Cu2BeGeS4 (I-42m) by r2SCAN meta-GGA => mean atomic volume 17 Å³ per atom
Na5TiN3 (P-62m) by r2SCAN meta-GGA => maximum local magnetic moment 0.06 μ_B, Js 0.00 T, magnitude of the spin polarisation P at the Fermi energy 78 %, lowest energy among non-FM spin configurations, referenced to FM 6 meV per magnetic atom
SnSeS (P-3m1), temperature: 300 by Boltzmann equation in PET-MAD, on a structure that the potential relaxed and DFT didn't => mean lattice thermal conductivity κL at 300 K (BTE, machine learning potential) 7.12 W/m·K, MLIP-BTE lattice thermal conductivity κL in the best-conducting direction at 300 K 10.62 W/m·K, MLIP-BTE average κ_lat at 300 K with no isotope scattering 7.24 W/m·K, average fractional linewidth Γ/ω at T = 300 K from the phonon BTE with an ML potential 2.3 %, coherence fraction κC/κL at 300 K (MLIP, BTE) 2 %, Γ_4ph/Γ_total of heat-carrying modes (300 K, BTE, ML potential) 5 %
YTh2 (I4/mmm) by PBEsol with the coupling to phonons => γ 13.56 mJ/(mol K²)
Ti3CoB2 (Amm2) by DFT (PBE) => maximum local magnetic moment 0.50 μ_B, Js 0.05 T, magnitude of the spin polarisation P at the Fermi energy 2 %, lowest energy among non-FM spin configurations, referenced to FM 1 meV per magnetic atom
NbCu (P63/mmc) by DFT (PBEsol) => lowest zone-center optical phonon frequency (negative if imaginary) 139.1 1/cm
Sn2STe (P4/mmm) by HSEsol => calculated band gap 0.0 eV
B2 MgY (Pm-3m), +2.4% uniaxial strain along [110], other dimensions held by r2SCAN meta-GGA => bulk resistivity at room temperature 31 uOhm cm
Sr8Cu3In4N5 (Immm) by DFT (PBE) => mean atomic volume 23 Å³ per atom [measured: volume 22.43 Å³/atom (diffraction)]
Pd2Ag7Cu3Sn4 (Pm), [001] axis strained uniaxially by -3.6% by DFT (PBEsol) => unit-cell edge length a 5.912 angstrom, unit cell dimension b 4.615 angstrom, lattice parameter c 9.732 angstrom, density 10.21 g/cc, avg. NN distance rNN 2.763 angstrom, minimum distance from Pd to its nearest neighbors 2.732 angstrom
Na24BeTe7F12 (P3m1) by r2SCAN meta-GGA => fraction of the positive contribution to thermal expansion canceled by modes with negative Grüneisen parameters at 300 K (r2SCAN) 3 %, Young's modulus × (r2SCAN average linear CTE at 300 K)² 55.2 J/(m³ K²)
Re2O(PO4)2F (C2) by r2SCAN meta-GGA => maximum local magnetic moment 1.07 μ_B, Js 0.00 T, lowest energy among non-FM spin configurations, referenced to FM -15.6 meV per magnetic atom
antifluorite Rb2S (Fm-3m) by DFT-LDA => static k value 6
Al6P4SbAs (Pm) by LAK => mh* (harmonic average over directions) 0.334 m₀
Sr2CuO2F2 (Cmce) by r2SCAN meta-GGA => mean atomic volume 14 Å³ per atom
TlBiO2 (P2/c) by r2SCAN+rVV10 => formation energy per atom -1.1 eV/atom
gamma-disodium molybdate, temperature: 300 by self-consistent phonons (a learned potential corrected by PBEsol, on DFT's structure as the potential relaxed it when warm) => lowest static phonon frequency in the superlattice at 300 K (SCPH, PBEsol-corrected potential) 12 1/cm, static ω_min of the cell-doubling modes (SCPH, 300 K, PBEsol-corrected potential) 32 1/cm, static frequency ω of the lowest-lying q = 0 optical phonon at T = 300 K by SCPH on a PBEsol-corrected potential 28 1/cm, static-limit frequency of the lowest optical phonon at Γ, if it is IR-active, at 300 K from SCPH with a PBEsol-corrected interatomic potential 28 1/cm, σ^A (300 K, SCPH, PBEsol-corrected MLIP) 0.26, volume per atom at 300 K (SCPH, PBEsol-corrected ML potential) 15.56 Å³ per atom [measured: Na2MoO4 (Fd-3m): volume 13.50 Å³/atom (298 K, diffraction)]
CoTe2, sheet, two layers, parallel, Te over Te by r2SCAN meta-GGA => average DOS within approximately ±0.2 eV of the Fermi level 0.533 states/eV per atom
Cs3NiO2 (Pnnm) by r2SCAN+rVV10 => mean atomic volume 27 Å³ per atom
titanium (Ti) (P6/mmm), shear strain of +0.75% between the [11-20] and [0001] directions by r2SCAN meta-GGA => average DOS within approximately ±0.2 eV of the Fermi level 0.808 states/eV per atom, average Fermi velocity 2.160 10⁵ m/s, directionally averaged bare plasma frequency 2.702 eV, (ρλ)_avg over directions 19.87 10⁻¹⁶ Ω m², strain energy 0.196 meV/atom, shear stress σs 0.485 GPa [measured: unstrained Ti (P63/mmc): plasma energy 2.52 eV (Drude fit by eye to infrared optical constants)]
PtPb2 (I4/mmm) by r2SCAN meta-GGA => total magnetic moment per atom 0.0 μB per atom
Tl2TiBr6 (I4/m) by r2SCAN+rVV10 => density 5.81 g/cc, E_compound − E_competing phases -47 meV/atom, crystal binding energy relative to isolated atoms 3.27 eV/atom
NbVO3(OH) (Cc) by r2SCAN+rVV10 => density 4.98 g/cc, crystal binding energy relative to isolated atoms 6.04 eV/atom
GaRhCl6 (Pnn2), non-spin-polarized by r2SCAN meta-GGA => calculated minimum direct energy gap 1.95 eV
silver monoiodide (AgI) (P-3m1) by r2SCAN+D4 => E_exf per unit area 11.7 meV Å⁻²
Mg3TiB8 (P6/mmm) by DFT (PBEsol) => S-wave velocity of the polycrystalline material 6.923 km/s, θD from the mean sound velocity 1085 K
SnNbS2 (P63/mmc) by r2SCAN meta-GGA => formation energy per atom -1.0 eV/atom
PtZn (P4/mmm), on the lattice of NiZn by r2SCAN meta-GGA => in-plane ρλ product 12.83 10⁻¹⁶ Ω m², product of resistivity and electron mean free path along the c direction 6.740 10⁻¹⁶ Ω m²
CoMnSe2 (R3m) by r2SCAN meta-GGA => density 4.92 g/cc, E_compound − E_competing phases 18 meV/atom
beta-cobalt monoaluminide by DFT (PBEsol) => average DOS within approximately ±0.2 eV of the Fermi level 0.402 states/eV per atom
CrB-type niobium monoboride, [010] axis strained uniaxially by +1% by DFT (PBE) (remark: without LO-TO splitting) => maximum zone-center phonon frequency (no LO-TO splitting) 601 1/cm
SrGa2Al2 (I4/mmm) by r2SCAN, from the optical spectrum => Drude plasma frequency 4.37 eV